Calculated properties

GGA-PBEsol predicts that monoclinic La2YCu3O6 (C2/m) has a shear modulus (Hill average) of 29.18 GPa, a Young's modulus (Hill average) of 80.75 GPa, a highest zone-centre vibration of the computed cell of 660.3 cm⁻¹, an energy of mixing from LaCuO2 and YCuO2 in the R-3m structure of 7.951 meV/atom, a Poisson's ratio (Hill average) of 0.384 and a longitudinal speed of sound in a polycrystal of 5.352 km/s. r²SCAN+U predicts that monoclinic Mn2SiF8 (C2/m) has an electron density of states mass of 0.54 m_e, an effective density of conduction states at 300 K of 1e+19 per cm³, a distance to the next conduction band of its spin of 0.83 eV, a hole mass of 13 m_e, a hole density of states mass of 19 m_e and an effective density of valence states at 300 K of 2.1e+21 per cm³. r²SCAN+rVV10 shifted to the HSE06 gap predicts that monoclinic TlYBr4 (C2/m) has an onset of direct absorption at 1 per μm of 4.58 eV, a theoretical onset above band gap of 1.04 eV, an onset of direct absorption at 10 per μm of 4.92 eV, a direct absorption at 589 nm of 0.00 per μm and an efficiency of an ideal solar cell 0.5 μm thick by direct absorption of 0.1 %. r²SCAN gives monoclinic La3Co2Zn2 (C2/m) a theoretical band gap of 0.0 eV. r²SCAN+DMFT at 600 K with a fixed double counting, paramagnetic gives MAB phase Mn2AlB2 (Cmmm) a paramagnet's gap by DMFT of 0.0 eV. Experimentally, it has a band gap of 0 eV (metallic, no gap). r²SCAN gives Zr2S3 (C2/m) an interband ε2 (3 eV) of 4.5 and an interband ε2 (5 eV) of 8.7. r²SCAN+rVV10 predicts that hexagonal Y5Bi3S (P6_3/mcm) has a field gradient Vzz (Bi) of 19.9 ×10²¹ V/m², a field gradient's asymmetry (Bi) of 0.10, a quadrupole coupling size (Bi) of 203 MHz, a highest NQR line (Bi) of 33.8 MHz, a field gradient Vzz (S) of -2.57 ×10²¹ V/m² and a field gradient's asymmetry (S) of 0.00. HSE12s gives hexagonal TiNiAs (P6_3/mmc) a theoretical band gap of 0.0 eV.